| Compound | Symmetry | Case | Functional | Remark | Result | experiment |
|---|---|---|---|---|---|---|
| cubic Mg3Pt2In | Fd-3m | - | DFT (r2SCAN) | - | principal EFG component Vzz at the Mg site -2.88 ×10²¹ V/m²; ηQ(Mg) 0.25; magnitude of the Mg quadrupole coupling constant 13.9 MHz; highest NQR transition frequency for Mg 4.11 MHz; principal EFG component Vzz at the In site -6.52 ×10²¹ V/m²; ηQ(In) 0.00 | - |
| monoclinic C4H8N10O6 | P21/c | - | r2SCAN+rVV10 shifted to the HSE06 gap | - | refractive index n (λ → ∞) 1.81; optical permittivity ε_opt 3.29; index of refraction at 589 nm 1.88; Δn(λ → ∞) 0.510; Δn at 589 nm 0.572; Abbe number (νd) 16 | - |
| cubic ScCo2Sn | Fm-3m | - | DFT (r2SCAN) | - | reflectivity for light of wavelength 450 nm 44 %; reflectivity for light of wavelength 550 nm 45 %; reflectivity for light of wavelength 633 nm 45 %; reflectivity for light of wavelength 650 nm 44 % | - |
| 2H-niobium(IV) selenide | - | - | r2SCAN+rVV10 | - | unscreened intraband plasma energy 1.52 eV; minimum unscreened plasma energy over polarizations 1.32 eV; energy of the lowest plasmon mode 20.60 eV; solar absorptance αs (opaque) 66 %; visible light transmission (VLT) through a 10 nm film 48 %; spectral width of the hyperbolic regime 0.00 eV | plasma energy 2.71 eV (in the basal plane, conductivity sum rule to 8) |
| monoclinic Zr2Ta4C3As3 | C2/c | - | DFT (r2SCAN) | - | N(EF) with SOC 0.23 per eV per atom | - |
| baddeleyite-type hafnium(IV) oxide | - | S substitutional on O paired with the Hf vacancy (S_{O}–V_{Hf}) | DFT (r2SCAN) | the host may rearrange around S_O–v_Hf(+4); S_O–v_Hf(0) can rearrange into a lower defect; S_O–v_Hf can rearrange into a lower defect | ε(+4/0) − Ev 1.31 eV | - |
| beta-trisilicon tetranitride | P63/m | P substitutional on Si paired with a Si-on-N antisite defect (P_{Si}–Si_{N}) | hybrid DFT (HSE06) | P_Si–Si_N(+2) can rearrange into a lower defect; the host may rearrange around P_Si–Si_N(+2); P_Si–Si_N can rearrange into a lower defect | binding energy (> 0 is attractive) for (P_{Si}-Si_{N})^+2 formed from P_{Si}^+1 + Si_{N}^+1 0.38 eV | - |
| wurtzite GaN | P63mc | Ge on Ga's site next to S on N's site | hybrid DFT (HSE06) | - | M_tot (q = +2) 0 μ_B | - |
| C7H5CuN4S | P21/c | - | r2SCAN+rVV10 | - | single-crystal elastic constant C11 43.1 GPa; single-crystal elastic constant C12 9.4 GPa; single-crystal elastic constant C13 8.6 GPa; single-crystal elastic constant C22 25.7 GPa; single-crystal elastic constant C23 13.7 GPa; single-crystal elastic constant C33 26.8 GPa | - |
| Mg2Ni3Rh | R-3m | - | DFT (r2SCAN) | - | formation energy from the elements -0.21 eV per atom | - |
| V2O(BO3) | P21/c | - | r2SCAN+U | - | formation energy from the elements -2.52 eV per atom | - |
| Cu3SF2 | Imm2 | - | DFT (r2SCAN) | - | per-atom electron population of the occupied Cu(3d) states 9.7; centroid of the occupied Cu 3d PDOS (EF = 0) -1.93 eV; per-atom electron population of the occupied S(3p) states 4.8; centroid of the occupied S 3p PDOS (EF = 0) -5.27 eV; per-atom electron population of the occupied F(2p) states 5.7; centroid of the occupied F 2p PDOS (EF = 0) -5.57 eV | - |
| monoclinic Bi3Se3S | P21/m | - | r2SCAN+rVV10 | - | resistivity × MFP, worst axis 82.5 ×10⁻¹⁶ Ω m² | - |
| BaV(PO4)2 | C2/m | - | r2SCAN+U shifted to the HSE06 gap | - | refractive index n (λ → ∞) 1.81; optical permittivity ε_opt 3.28; index of refraction at 589 nm 1.86; Δn(λ → ∞) 0.128; Δn at 589 nm 0.158; Abbe number (νd) 22 | - |
| trigonal Ra3Sc2UO9 | P-3m1 | - | DFT (r2SCAN) | - | principal EFG component Vzz at the Sc site 0.54 ×10²¹ V/m²; ηQ(Sc) 0.00; magnitude of the Sc quadrupole coupling constant 2.88 MHz; highest NQR transition frequency for Sc 0.618 MHz; principal EFG component Vzz at the U site -0.21 ×10²¹ V/m²; ηQ(U) 0.00 | - |
| RbKZnTe | F-43m | - | PET-MAD-S 1.6 (machine-learned potential) | - | longitudinal sound velocity vl (polycrystalline) 2.766 km/s; transverse elastic wave velocity in the polycrystal 1.543 km/s; Debye temperature ΘD from the average sound velocity 152.9 K | - |
| Pt2Al | Pnma | (012) surface | DFT (r2SCAN) | - | specific surface energy 1.78 J/m² | - |
| Ag5Au2Zn | Pbam | - | DFT (r2SCAN) | - | resistivity × MFP, worst axis 11.6 ×10⁻¹⁶ Ω m² | - |
| Co6Rh4Pd9Sn | P4/mmm | double counting: fixed, bands: r2scan, kelvin: 600 | r2SCAN+DMFT at 600 K with a fixed double counting, paramagnetic | - | Eg (DMFT, paramagnetic) 0.0 eV; largest long-time local moment (z component, paramagnetic DMFT) 1.14 μ_B; maximum instantaneous local moment along a single axis (DMFT) 1.71 μ_B | - |
| KNaAuSb | Amm2 | - | r2SCAN+rVV10 | - | energy above the ground-state hull 37 meV per atom; cohesion energy 2.67 eV per atom; theoretical density 5.39 g/cc; formation energy with SOC -0.503 eV per atom | - |
| rhombohedral Mg4RhPt2Au | R-3m | - | DFT (r2SCAN) | - | average partial charge on magnesium by Bader partitioning 1.62 e; average partial charge on rhodium by Bader partitioning -1.33 e; average partial charge on platinum by Bader partitioning -1.87 e; average partial charge on gold by Bader partitioning -1.39 e | - |
| hexagonal NdGa2 | P6/mmm | - | DFT (r2SCAN) | - | formation energy from the elements -0.81 eV per atom | formation enthalpy -216.3 kJ/mol (high-temperature direct synthesis calorimetry) |
| tetragonal Ti3TaIn2 | P4/mmm | Nb substitutional on Ta (Nb_{Ta}), 1-in-4 replacement | PET-OMAD-S (machine-learned potential) | - | energy of substitution -0.10 eV | - |
| trigonal AgRhS2 | P3m1 | - | DFT (r2SCAN) | - | n-type DOS effective mass 1.1 m₀; Nc at 300 K 3e+19 cm⁻³; spacing of the two lowest CBs 1.37 eV; hole effective mass mp* 1.3 m₀; density of states effective mass of holes 4.8 m₀; NV (300 K) 2.7e+20 cm⁻³ | - |
| triclinic GdZr7O15F | P1 | - | DFT (r2SCAN) | - | theoretical density 6.05 g/cc; E_hull (compound itself excluded from the hull) 36 meV per atom; cohesion energy 7.39 eV per atom | - |
| triclinic Sr5Mo2N7 | P-1 | - | DFT (r2SCAN) | - | total (electronic + ionic) dielectric constant 14.4 | - |
| CoCrO4 | Cmcm | (110) surface, 8.9 Å film | PET-OMat-S (machine-learned potential) | - | specific surface energy 1.60 J/m² | - |
| orthorhombic Ba2SnN2 | Cmce | - | DFT (r2SCAN) | - | computed band gap 0.00 eV | - |
| rhombohedral potassium hexafluoroarsenate(V) | R-3m | (11-20) surface, 11.2 Å thick layer | DFT (PBEsol) | - | computed lowest direct bandgap 5.326 eV | - |
| cuprokalininite (copper thiochromite) | - | - | DFT (r2SCAN) | - | μ_Cu -0.20 μ_B; μ_Cr 2.68 μ_B; μ_S -0.14 μ_B | - |
| monoclinic SmTiO3Cl | C2/m | conduction electrons | hybrid DFT (HSE06) | The electrons are so heavy that they may hop rather than move in bands, which the calculation assumes | Seebeck coefficient at 300 K and a carrier concentration of 1e+18 cm⁻³ -731 μV/K; Seebeck coefficient at 300 K and a carrier concentration of 1e+19 cm⁻³ -533 μV/K; Seebeck coefficient at 300 K and a carrier concentration of 1e+20 cm⁻³ -335 μV/K; Seebeck coefficient at 300 K and a carrier concentration of 1e+21 cm⁻³ -140 μV/K | - |
| tetragonal Lu2ZnSi | P4/mmm | - | DFT (PBEsol) | doubtful | average DOS within approximately ±0.2 eV of the Fermi level 0.459 states/eV per atom | - |